Calculated properties

* V2CrNiIr2Al2 (space group P-4m2, no. 115): DFT-r2SCAN ⟨q_Bader⟩(V) 1.10 e, ⟨q_Bader⟩(Cr) 0.17 e, ⟨q_Bader⟩(Ni) -0.63 e, ⟨q_Bader⟩(Ir) -2.88 e, ⟨q_Bader⟩(Al) 2.00 e
* GaAs0.9375P0.0625/Al0.5625Ga0.4375As0.9375P0.0625 on GaAs(001): HSE06 + spin-orbit coupling conduction-band edge of Al0.5625Ga0.4375As0.9375P0.0625 above that of GaAs0.9375P0.0625 0.267 eV, valence-band edge of GaAs0.9375P0.0625 above that of Al0.5625Ga0.4375As0.9375P0.0625 0.335 eV, computed band gap of GaAs0.9375P0.0625 1.35 eV, computed band gap of Al0.5625Ga0.4375As0.9375P0.0625 1.96 eV
* SnGe2O6 (space group P42/mnm), interstitial F: r2SCAN, against HSE06's band edges defect donor level below the conduction band edge 1.36 eV, acceptor level above the VBM 1.85 eV, depth of the deepest CTL from the closest band edge 1.36 eV
* La2Rh5ZnB2 (space group P4/mbm): DFT-r2SCAN Rh–B nearest-neighbor distance 2.25 Å, La–B nearest-neighbor distance 2.77 Å, Rh–Zn nearest-neighbor distance 2.80 Å
* Yb2RhRuO6 (space group C2/m, no. 12): DFT-r2SCAN magnetic polarization J 0.30 T, spin polarization at the Fermi level -100 %
* Sr3Ag9Al2 (space group Immm, no. 71): DFT-r2SCAN 4d-projected local density of states at the Fermi level per eV per strontium atom 0.50, 4d-projected local density of states at the Fermi level per eV per silver atom 0.043, 3p-projected local density of states at the Fermi level per eV per aluminum atom 0.85
* I4/mmm NbGa3(001) on Pa-3 FeS2(100): r2SCAN+rVV10 closest atomic contact across the interface 2.43 Å, interfacial dipole -0.42 eV
* C5H8N10 (space group P21): r2SCAN+rVV10 energy spacing of the two uppermost valence bands 0.00 eV
* La5Ga2Bi (space group I4/mcm, no. 140): DFT-r2SCAN magnetization M 0.12 μ_B/atom
* orthorhombic URe2: DFT-r2SCAN cell volume per atom 18.2 Å³/atom; vs observed: volume = 18.12 Å³/atom (diffraction)
* SrAu3 (space group R-3m, no. 166), (11-20) surface, film 11.7 angstroms in thickness: TM work function 4.02 eV
* NbCoSi (space group F-43m): DFT-r2SCAN shear elastic modulus 118 GPa, Young's modulus E 297 GPa
* Zr6TiRh5 (space group Immm, no. 71): DFT-r2SCAN Zr–Rh nearest-neighbor distance 2.78 Å, Zr–Ti nearest-neighbor distance 2.89 Å
* orthorhombic perovskite lanthanum yttrium oxide, (001) biaxial strain, ε = -1.2%: DFT-r2SCAN (remark: without LO-TO splitting) highest optical phonon frequency at Γ 618 cm⁻¹
* Fe2Pd3Cu (space group P4/mmm, no. 123): DFT-r2SCAN formation enthalpy -0.13 eV atom⁻¹
* TaW3 (space group Cmcm, no. 63), (110) surface, outermost layer TaW, subsurface 2 W: DFT-r2SCAN surface energy γ 3.64 J m⁻²
* Li5ScF8 (space group P4332), ion: Li, by: vacancy, directions: 3: a search for hops corrected in HSE06 (with a learned potential, which alone relaxed some or all structures) V_Li diffusion barrier E_mig for transport in all three directions at the HSE06 level 0.21 eV
* HfSe2S (space group P2_1/m, no. 11): optB86b-vdW cell volume per atom 22.1 Å³/atom
* SrRh4As12 (space group Im-3, no. 204): DFT-r2SCAN cell volume per atom 18.7 Å³/atom
* CuPt-ordered GaAs0.5P0.5 (space group R3m, no. 160): AMSET without the carriers' screening of phonons (r2SCAN's bands fitted to HSE06's, with spin-orbit coupling) Seebeck coefficient calculated with AMSET at 900 K and an electron concentration of 10¹⁹ cm⁻³ -480 μV K⁻¹, intrinsic electron–polar-phonon scattering rate at 900 K 42.2 per ps
* Zr2Co2In (space group P4/mbm, no. 127): DFT-r2SCAN elastic compliance sum S11 + S12 at 0 K 5.18 1/TPa, elastic compliance constant s13 at T = 0 K -2.61 1/TPa, elastic compliance constant s33 at T = 0 K 8.32 1/TPa
* Cu2ZnSnS4 (CZTS) (space group Pmn2_1, no. 31): HSE06 + spin-orbit coupling Seebeck coefficient S of the undoped material at 900 K -447 μV K⁻¹
* AuGaS2 (space group Cc, no. 9): DFT-r2SCAN Ga–S nearest-neighbor distance 2.29 Å, Au–S nearest-neighbor distance 2.31 Å
* BaMgGeS4 (space group Fdd2, no. 43): r2SCAN+rVV10 electron density-of-states effective mass 1.3 mₑ, electron effective density of states (Nc) at room temperature 3.5e+19 cm⁻³, energy separation to the next conduction band 0.38 eV, effective hole mass 2.3 mₑ, hole DOS effective mass 4.0 mₑ, N_V (300 K) 2e+20 cm⁻³